CoCrTaTi (space group F-43m); r2SCAN; formation energy relative to the convex hull: 115 meV atom⁻¹; E_coh per atom: 5.30 eV/atom; density of states at the Fermi level: 0.37 per eV per atom; unenhanced Sommerfeld coefficient γ: 3.44 mJ/(mol K²); density: 10.21 g cm⁻³; E_form (SOC): -0.097 eV/atom
Zr2FeP (space group Amm2); r2SCAN; formation energy relative to the convex hull: 92 meV atom⁻¹; E_coh per atom: 5.71 eV/atom; density of states at the Fermi level: 0.60 per eV per atom; unenhanced Sommerfeld coefficient γ: 5.64 mJ/(mol K²); density: 6.56 g cm⁻³
In3Ag2IrY3 (space group P-62m); r2SCAN; formation energy relative to the convex hull: 25 meV atom⁻¹; E_coh per atom: 4.19 eV/atom; density of states at the Fermi level: 0.70 per eV per atom; unenhanced Sommerfeld coefficient γ: 14.94 mJ/(mol K²); density: 8.30 g cm⁻³; E_form (SOC): -0.587 eV/atom
NiMgLa (space group Pmma); r2SCAN; formation energy relative to the convex hull: 10 meV atom⁻¹; E_coh per atom: 3.65 eV/atom; density of states at the Fermi level: 0.69 per eV per atom; unenhanced Sommerfeld coefficient γ: 4.86 mJ/(mol K²); density: 5.43 g cm⁻³
magnesium tin nitride (MgSnN2) (space group P3m1); PBEsol; lowest q = 0 optical phonon frequency ν_opt (minus sign if imaginary): 126.6 cm-1; average linear thermal expansion coefficient at 300 K: 4.705 ×10⁻⁶ K⁻¹; basal-plane linear expansion coefficient α⊥ at 300 K: 4.636 ×10⁻⁶ K⁻¹; c-axis coefficient of thermal expansion (CTE) at 300 K: 4.844 ×10⁻⁶ K⁻¹; Grüneisen parameter at 300 K: 0.780; Cp (300 K): 74.84 J/(mol K)
Y4CuTe3 (space group Cmmm); r2SCAN+rVV10; formation energy relative to the convex hull: 50 meV atom⁻¹; E_coh per atom: 4.85 eV/atom; density of states at the Fermi level: 0.71 per eV per atom; unenhanced Sommerfeld coefficient γ: 13.36 mJ/(mol K²); density: 6.00 g cm⁻³; E_form (SOC): -1.212 eV/atom
dipalladium silicide (Pd2Si) (space group I4/mmm); PET-OMAD-S (machine-learned potential); lowest q = 0 optical phonon frequency ν_opt (minus sign if imaginary): 101.8 cm-1; average linear thermal expansion coefficient at 300 K: 12.84 ×10⁻⁶ K⁻¹; Grüneisen parameter at 300 K: 2.385; Cp (300 K): 71.64 J/(mol K); entropy S at T = 298.15 K: 100.35 J/(mol K) [measured: Pd2Si (P-62m): linear thermal expansion coefficient = 15.5 10⁻⁶/K]
yttrium monoaluminate (YAlO3) (space group Pnma); r2SCAN, quasi-harmonic to first order, at constant pressure, with the electrons' part, if any; r2SCAN-calculated heat capacity Cp at 300 K: 91.5 J/(mol K) [measured: heat capacity = 91.3 J/(mol K) (298 K, quoted from Aggarwal et al.)]
L12 Pd3Yb; r2SCAN; formation energy relative to the convex hull: 0.0 meV atom⁻¹; E_coh per atom: 4.31 eV/atom; density of states at the Fermi level: 1.72 per eV per atom; unenhanced Sommerfeld coefficient γ: 16.20 mJ/(mol K²); density: 12.08 g cm⁻³; E_form (SOC): -0.749 eV/atom
BiPtBaSb (space group Cmcm); r2SCAN+rVV10; formation energy relative to the convex hull: 35 meV atom⁻¹; E_coh per atom: 4.26 eV/atom; density of states at the Fermi level: 0.30 per eV per atom; unenhanced Sommerfeld coefficient γ: 2.80 mJ/(mol K²); density: 9.45 g cm⁻³; E_form (SOC): -0.792 eV/atom
BaRh2P2 (space group I4/mmm); PET-OMAD-S (machine-learned potential); lowest q = 0 optical phonon frequency ν_opt (minus sign if imaginary): 87.27 cm-1; average linear thermal expansion coefficient at 300 K: 8.435 ×10⁻⁶ K⁻¹; Grüneisen parameter at 300 K: 1.080; Cp (300 K): 115.05 J/(mol K); entropy S at T = 298.15 K: 156.35 J/(mol K)
Co4IrRu (010) surface (space group Amm2), 3.9 Å film; PBEsol+DMFT; electronic specific heat coefficient Cel/T: 139.68 mJ/(mol K²)
GaS (space group P-6m2); r2SCAN+rVV10; isochoric heat capacity CV at T = 50 K: 11.4 J/(mol K); isochoric heat capacity CV at T = 100 K: 24.6 J/(mol K); isochoric heat capacity CV at T = 200 K: 39.4 J/(mol K); isochoric heat capacity CV at T = 298 K: 44.6 J/(mol K); isochoric heat capacity CV at T = 600 K: 48.4 J/(mol K); isochoric heat capacity CV at T = 1000 K: 49.4 J/(mol K) [measured: GaS (P63/mmc): heat capacity = 10.998 cal/(mol K) (298 K)]
In5Ni3Zn2Li5O15 (space group Imm2); harmonic phonons (r2SCAN, with PBEsol+U's Born charges); high-to-low edge ratio of the lowest-lying vibrational band gap at the r2SCAN level (1 if no gap opens): 1; zero-point vibrational energy (ZPVE) from the r2SCAN meta-GGA: 57.9 meV atom⁻¹; entropy of lattice vibrations at 298 K at the r2SCAN level: 609 J/(mol K); r²SCAN-calculated harmonic lattice heat capacity Cv at 298 K: 609 J/(mol K); volumetric heat capacity at 298 K in the harmonic approximation (r2SCAN): 3.31 MJ/(m³·K)
Ga2Cu2Te3S (space group C2); r2SCAN+rVV10; isochoric heat capacity CV at T = 50 K: 72.8 J/(mol K); isochoric heat capacity CV at T = 100 K: 135.2 J/(mol K); isochoric heat capacity CV at T = 200 K: 177.6 J/(mol K); isochoric heat capacity CV at T = 298 K: 188.8 J/(mol K); isochoric heat capacity CV at T = 600 K: 196.8 J/(mol K); isochoric heat capacity CV at T = 1000 K: 198.4 J/(mol K)
CaTi2S4 (space group C2/m); r2SCAN; formation energy relative to the convex hull: 56 meV atom⁻¹; E_coh per atom: 5.14 eV/atom; density of states at the Fermi level: 0.23 per eV per atom; unenhanced Sommerfeld coefficient γ: 3.78 mJ/(mol K²); density: 3.06 g cm⁻³
Zn3Cu4Ti (space group P4/mmm); r2SCAN; formation energy relative to the convex hull: 52 meV atom⁻¹; E_coh per atom: 3.18 eV/atom; density of states at the Fermi level: 0.39 per eV per atom; unenhanced Sommerfeld coefficient γ: 7.28 mJ/(mol K²); density: 8.04 g cm⁻³
hollandite-type Cr4KO8; r2SCAN+U; formation energy relative to the convex hull: 8 meV atom⁻¹; density of states at the Fermi level: 0.22 per eV per atom; unenhanced Sommerfeld coefficient γ: 6.8 mJ/(mol K²); density: 4.43 g cm⁻³
Cu2Ba2O3 (space group C2/m); r2SCAN; isochoric heat capacity CV at T = 50 K: 57.4 J/(mol K); isochoric heat capacity CV at T = 100 K: 102.9 J/(mol K); isochoric heat capacity CV at T = 200 K: 137.2 J/(mol K); isochoric heat capacity CV at T = 298 K: 151.9 J/(mol K); isochoric heat capacity CV at T = 600 K: 167.3 J/(mol K); isochoric heat capacity CV at T = 1000 K: 171.5 J/(mol K)
InTi4MgN2 (11-20) surface (space group P-6m2), 6.1 Å film; PBEsol+DMFT; electronic specific heat coefficient Cel/T: 21.856 mJ/(mol K²)
Al2Ir2CrTi2Mg (space group P-4m2); r2SCAN; formation energy relative to the convex hull: 33 meV atom⁻¹; E_coh per atom: 5.20 eV/atom; density of states at the Fermi level: 0.19 per eV per atom; unenhanced Sommerfeld coefficient γ: 3.52 mJ/(mol K²); density: 8.72 g cm⁻³; E_form (SOC): -0.692 eV/atom
AgNiAlF6 (space group P-31c); r2SCAN+U; isochoric heat capacity CV at T = 50 K: 40.5 J/(mol K); isochoric heat capacity CV at T = 100 K: 85.5 J/(mol K); isochoric heat capacity CV at T = 200 K: 151.2 J/(mol K); isochoric heat capacity CV at T = 298 K: 182.7 J/(mol K); isochoric heat capacity CV at T = 600 K: 212.4 J/(mol K); isochoric heat capacity CV at T = 1000 K: 219.6 J/(mol K)
InVHfC (space group P63mc); r2SCAN; formation energy relative to the convex hull: 68 meV atom⁻¹; E_coh per atom: 5.83 eV/atom; density of states at the Fermi level: 0.42 per eV per atom; unenhanced Sommerfeld coefficient γ: 4.00 mJ/(mol K²); density: 9.53 g cm⁻³; E_form (SOC): -0.572 eV/atom
AlLaSi (space group P-6m2); r2SCAN; formation energy relative to the convex hull: 13 meV atom⁻¹; E_coh per atom: 4.80 eV/atom; density of states at the Fermi level: 0.23 per eV per atom; unenhanced Sommerfeld coefficient γ: 1.59 mJ/(mol K²); density: 4.64 g cm⁻³